First-principles data

hexagonal ZrO [P-62m], O diffusing interstitially, path: the easiest
functional: r2SCAN on a learned potential's paths
migration energy ΔE<sub>m</sub>: 3.30 eV

inverse spinel CoGa<sub>2</sub>O<sub>4</sub> [Imma]
functional: r2SCAN+U
Co RMS displacement per axis at 298 K: 0.065 Å
Ga RMS displacement per axis at 298 K: 0.061 Å
O RMS displacement per axis at 298 K: 0.068 Å

tetragonal Ba<sub>2</sub>AgAu<sub>3</sub>Ga<sub>4</sub> [P-4m2]
functional: r2SCAN
spectral reflectance R(λ) at 450 nm: 64 %
spectral reflectance R(λ) at 550 nm: 63 %
spectral reflectance R(λ) at 633 nm: 68 %
spectral reflectance R(λ) at 650 nm: 68 %

monoclinic Pt<sub>3</sub>Ga<sub>2</sub>Ge [P2<sub>1</sub>/m]
functional: r2SCAN
colour parameter L*: 78
CIELAB a*: 2
CIELAB b*: 3
CIELAB chroma: 3

MgZnSe2 [I-42d]
functional: r2SCAN+rVV10
ΔE<sub>f</sub>: -1.13 eV per atom

rhombohedral ordered Hg<sub>0.5</sub>Cd<sub>0.5</sub>S [R3m], valence-band holes
functional: r2SCAN+SOC
remark: The undoped crystal's own electrons and holes change the coefficient by 10 μV/K or more up to 10¹⁸ per cm³ at 600 K and up to 10¹⁹ at 900 K, and the second set's often at heavier doping and lower temperature too. Those values, of which some even have their sign reversed, hang on the gap, and on giving electrons and holes the same relaxation time. r2SCAN usually makes a gap too narrow. HSE06 gives these bands a gap of 1.11 eV
Seebeck coefficient S at T = 900 K and doping concentration 1e+18 cm⁻³: -119 uV/K
Seebeck coefficient S at T = 900 K and doping concentration 1e+19 cm⁻³: 419 uV/K
Seebeck coefficient S at T = 900 K and doping concentration 1e+20 cm⁻³: 328 uV/K
Seebeck coefficient S at T = 900 K and doping concentration 1e+21 cm⁻³: 149 uV/K

Ba3CaIr2O9 [P-3m1]
functional: r2SCAN
ΔE<sub>f</sub>: -2.21 eV per atom

Sn(SeO3)2 [Pa-3], (100) surface
functional: r2SCAN+rVV10
surface energy: 0.61 J m⁻²

orthorhombic Co<sub>3</sub>O<sub>2</sub>(CO<sub>3</sub>) [Amm2]
functional: r2SCAN+rVV10
largest site-resolved magnetic moment: 2.27 μ_B
volume magnetization μ<sub>0M</sub>: 0.00 T
energy of the lowest non-ferromagnetic order relative to the ferromagnetic state: -111 meV per magnetic atom

MnP-type CoP
functional: PBEsol
ΔE<sub>f</sub>: -0.72 eV per atom
experiment: formation enthalpy = -146 kJ/mol (298 K)

YFe4Ga8 [I4/mmm]
functional: r2SCAN
main component V<sub>zz</sub> of the EFG tensor at Y: 5.30 ×10²¹ V/m²
η of the EFG at Y: 0.12
main component V<sub>zz</sub> of the EFG tensor at Fe: 2.38 ×10²¹ V/m²
η of the EFG at Fe: 0.78

orthorhombic La<sub>3</sub>In<sub>5</sub> [Cmcm]
functional: r2SCAN
colour parameter L*: 78
CIELAB a*: -1
CIELAB b*: 3
CIELAB chroma: 3

InGaZnO4 [R3m], -1% biaxial strain in the (10-10) plane
functional: PET-OMAD-S+D3(BJ) (machine-learned potential)
mean atomic volume: 11.4 Å³ per atom

Ba3ZrTi2O9 [Amm2], H substituting for O (next to 1 Ti), 1 in 18
functional: HSE06
calculated maximum bandgap in the neighbourhood of the Fermi energy: 3.243 eV
calculated highest occupied to lowest unoccupied eigenvalue gap: 0.000 eV

tetragonal U<sub>3</sub>Si, +1.6% biaxial strain in the (100) plane
functional: r2SCAN
mean atomic volume: 19.3 Å³ per atom
experiment: unstrained U3Si (I4/mcm): volume = 19.77 Å³/atom (diffraction)

tetragonal SrPtGa<sub>2</sub>Sn [I4mm], at 10 GPa
functional: AM05
near-Fermi-level density of states (DOS, window half-width ≈ 0.2 eV): 0.358 states/eV per atom